DFT results

Task: estimate the r2SCAN+rVV10 result for CsTl3(TeO3)2 [P21].
Answer: computed minimum vertical gap between the valence and conduction bands 2.94 eV

Q: What does HSE06 hybrid DFT give for GaReNCl7 [Cm]?
A: The computed minimum vertical gap between the valence and conduction bands is 1.73 eV.

Q: What does r2SCAN meta-GGA give for CuSi2P3 [Cmc21] (no spin)?
A: The computed minimum vertical gap between the valence and conduction bands is 1.24 eV.

Task: estimate the HSE06 hybrid DFT result for orthorhombic SnF2.
Answer: computed minimum vertical gap between the valence and conduction bands 4.92 eV

Task: estimate the r2SCAN meta-GGA result for Li3NbO4 [P63mc].
Answer: computed minimum vertical gap between the valence and conduction bands 5.87 eV

Q: What does r2SCAN+rVV10 give for (CH6N3)(BF4) [R3m]?
A: The computed minimum vertical gap between the valence and conduction bands is 6.28 eV.
Experimentally, (CH6N3)(BF4) (R3m) has an optical gap of 6.42 eV (UV transmission cut-off edge).

Task: estimate the r2SCAN0 result for LiCl [P63/mmc].
Answer: computed minimum vertical gap between the valence and conduction bands 9.08 eV, ρ 2.14 g cm⁻³ and energy relative to competing phases 17 meV/atom
In experiments on LiCl (Fm-3m), the density is 2.068 g/cm³ (single crystal, 295 K). In experiments on LiCl (NaCl structure, Fm-3m), the band gap is 9.4 eV.

Task: estimate the r2SCAN+U result for Li3CuFe2O6 [C2/m].
Answer: computed minimum vertical gap between the valence and conduction bands 1.08 eV

Q: What does HSE06 hybrid DFT give for perovskite CsCaF3?
A: The computed minimum vertical gap between the valence and conduction bands is 9.12 eV, the ρ is 4.06 g cm⁻³ and the energy relative to competing phases is -21 meV/atom.

Task: estimate the r2SCAN meta-GGA result for AcNbO4 [I41/a].
Answer: computed minimum vertical gap between the valence and conduction bands 4.98 eV

Q: What does HSE06 hybrid DFT give for CrWN2 [Amm2]?
A: The computed minimum vertical gap between the valence and conduction bands is 0.06 eV.

Q: What does r2SCAN+U give for Li2CoZrO4 [I-4m2]?
A: The computed minimum vertical gap between the valence and conduction bands is 2.66 eV.